First-principles data

Q: What does Boltzmann equation in the hybrid HSE06 give for gadolinium scandium oxide (GdScO3) in Pnma (remark: without scattering by spins)?
A: The κL,max/κL,min at room temperature (HSE06, BTE) is 1.16, the phonon thermal conductivity κph in the direction where it is lowest, from the Boltzmann equation with HSE06 at room temperature is 3.60 W/mK and the average lattice thermal conductivity at room temperature (HSE06) is 3.84 W/mK.
In the lab, it shows a thermal conductivity of 3.5 W/(m K) (350 K, 3-omega).

Q: What does r2SCAN+rVV10 shifted to the HSE06 gap give for ScEr2Tl3Te6 in C2/m?
A: The refractive index in the long-wavelength limit is 3.05, the high-frequency relative permittivity is 9.33, the n(589 nm) is 3.60, the long-wavelength birefringence is 0.099, the refractive-index anisotropy at 589 nm is 0.054 and the direct optical absorption onset E_onset at 1 μm⁻¹ is 2.01 eV.

Q: What does DFT (r2SCAN) give for Y2RuF2 in I4/mmm?
A: The E_form is -2.48 eV per atom.

Q: What does r2SCAN+rVV10 give for a 2D sheet of Ge2Si3C5 in Imm2 (2-layer) (remark: doubtful)?
A: The cleavage energy Ecl is 0.49 J m-2.